DFT results

Ba1 S4 Tb2 (Pnma), V$_\text{Tb}$, Wyckoff 4c, x = 0.07, y = 0.25, z = 0.39 / HSE (remark: 4f levels left out) / transition level above valence band (+3/+1): 0.23 eV / transition level below conduction band (+3/+1): 2.35 eV / transition level above valence band (+1/-1): 0.93 eV / transition level below conduction band (+1/-1): 1.65 eV / transition level above valence band (-1/-3): 1.35 eV / transition level below conduction band (-1/-3): 1.23 eV
Al1 Co2 Tm2 (Immm) / r²SCAN / bulk modulus: 93 GPa
Ag2 Br8 K1 Mo1 (P$\bar{1}$) / r2SCAN+U+rVV10 / nearest neighbours (Mo–Br): 2.55 Å / nearest neighbours (Ag–Br): 2.66 Å / nearest neighbours (K–Br): 3.19 Å
K3 Sb1 Se4 (R3c) / perturbation theory (r2SCAN) / electronic permittivity, as AMSET was given it: 4.4
O3 Te1 (C2/m), 2D sheet, 1 ML / r2SCAN+D3(BJ) / hole mass (harmonic mean over directions): 4.650 m_e
Ba2 Gd1 Np1 O6 (Fm$\bar{3}$m) / r2SCAN+U / formation energy: -3.4 eV/atom
scheelite-type CaMoO4 (I41/a), -1.5% uniaxial strain along [110] / HSE / volume: 13 Å³/atom [lab value: unstrained CaMoO4 (I41/a): volume 12.99 Å³/atom (298 K, diffraction)]
Mg2PtTi2O8 (C2/m) / HSE / theoretical least direct gap: 3.66 eV / density: 5.35 g/cm³ / energy above competing phases: 42 meV/atom
Cr1 Cs1 Ge1 Te3 (P2$_1$/m) / r2SCAN+SOC / orbital moments (spins along b, Cr): 0.020 μB
Au3 O6 Po1 (C2/m) / r2SCAN shifted to the HSE06 gap / refractive index at long wavelengths: 4.34 / electronic permittivity: 18.8 / birefringence at long wavelengths: 3.106 / birefringence at 589 nm: 2.377 / onset of direct absorption at 1 per μm: 1.12 eV
V3Fe (P4/mmm) / r²SCAN / electrons per atom (filled shells, V 3d): 4.0 / band centre from the Fermi level (filled shells, V 3d): -1.65 eV / electrons per atom (filled shells, Fe 3d): 6.8 / band centre from the Fermi level (filled shells, Fe 3d): -2.54 eV
Hf1 O3 Sr1 (Pnma) / r²SCAN / strongest infrared line: 523 cm-1 / strongest infrared line's intensity: 628 km/mol / total infrared intensity: 5507 km/mol / highest polar longitudinal frequency: 706 cm-1
C11H20N2O4 (P-1) / r2SCAN+SOC / r2SCAN gap with the coupling: 4.93 eV
InGa4Sn (P6/mmm) / r²SCAN / quadrupole coupling size (Ga): 38.0 MHz / highest NQR line (Ga): 19.0 MHz / field gradient Vzz (Sn): 2.27 ×10²¹ V/m² / field gradient's asymmetry (Sn): 0.00
interface between WB and Ga$_2$AsP(001) / r2SCAN with HSE06 band edges (remark: this method failed its lab check) / electron barrier: 1.15 eV / hole barrier: 0.66 eV
Ba2 Mg1 Pt4 Sn3 (P$\bar{4}$m2) / r²SCAN / theoretical band gap: 0.0 eV
In2 La1 Pt2 (P2$_1$/m) / r²SCAN / plasma frequency: 3.15 eV / rms Fermi velocity: 4.72 ×10⁵ m/s / resistivity times mean free path: 25.2 ×10⁻¹⁶ Ω m² / lowest plasma frequency: 1.58 eV / highest plasma frequency: 4.71 eV / resistivity times mean free path along best axis: 11.9 ×10⁻¹⁶ Ω m²
Cs3 Mo6 O38 P10 (P$\bar{1}$) / r²SCAN / mean field temperature: 713 K / Curie Weiss temperature: 435 K / magnon bandwidth: 384 meV
Ca3Zn2Ga (P-3m1) / WC (remark: doubtful: it includes the strain energy of another functional's geometry) / formation energy: -0.3 eV/atom
Ba3 Cu2 Mg2 Sb4 (P$\bar{3}$m1), Bi$_\text{Sb}$ (4-fold site), substituted fraction x = 1/16 / r2SCAN+D3(BJ)-ATM / substitution energy: 0.5 eV
C1 Mo2 Zr1 (Cmmm) / PET-OMat-S (machine-learned potential) / lowest optical phonon at the zone centre (negative if imaginary): 115.6 cm⁻¹
Ba2 Ca1 In2 P4 (C2/m) / r2SCAN+rVV10 / electron effective mass: 0.33 m_e
C$_8$H$_{21}$NO$_3$Se (P$\bar{1}$) / r2SCAN+rVV10 / mean Bader charge (C): 0.10 e / mean Bader charge (H): 0.08 e / mean Bader charge (O): -1.15 e / mean Bader charge (N): -0.99 e / mean Bader charge (Se): 1.96 e
Co2 O7 V2 (P2$_1$/c) / r2SCAN+U / Neel temperature: 13 K / mean field temperature: 29 K / Curie Weiss temperature: 3.0 K / magnon bandwidth: 7.2 meV / fastest magnon speed: 0.71 km/s / slowest magnon speed: 0.44 km/s
Ga1 La1 O6 Po1 (P$\bar{3}$1c) / r2SCAN+SOC / valence spin splitting: 0.00 meV / valence spin splitting coefficient α: 0.00 eV Å / conduction spin splitting: 0.00 meV / conduction spin splitting coefficient α: 0.00 eV Å
C$_9$H$_{10}$N$_4$O$_2$S (P$\bar{1}$) / r2SCAN+SOC / r2SCAN gap with the coupling: 3.11 eV
O8 P2 W1 (C2/m) / r2SCAN+rVV10 / bulk modulus: 65 GPa
RbTiSe2, (001) film, about 8 Å thick (on the ordered crystal's own axes), with Te for the outermost Se / HSE / largest spin moment on one atom: 0.920 μB
Cu1 Mo1 Pd4 (Pmmm) / r²SCAN / reflectance (450 nm): 70 % / reflectance (550 nm): 69 % / reflectance (633 nm): 67 % / reflectance (650 nm): 66 %
C14H24N2NiO15P4 (C2/c) / HSE06+SOC / magnetic moment: 0.0 μB/atom
BaIr2Si9 (C2/c), (111) surface, ending in BaSi over 4 Si, from the bulk band edges / r²SCAN / surface electron affinity: 3.2 eV
Ge1 Hf1 Pt1 (Pnma) / r2SCAN+rVV10 / volume: 17 Å³/atom